Calculated properties

r2SCAN + spin-orbit coupling gives Cs3K2TlF6 (space group C2/m) a valence spin splitting of 0.00 meV, a valence spin splitting coefficient α of 0.00 eV Å, a conduction spin splitting of 0.00 meV and a conduction spin splitting coefficient α of 0.00 eV Å.
optB86b-vdW gives CeVO4 (space group I41/amd) a bulk modulus of 116 GPa. When it is measured, the bulk modulus is 125 GPa (zircon, powder, 300 K, high-pressure synchrotron XRD).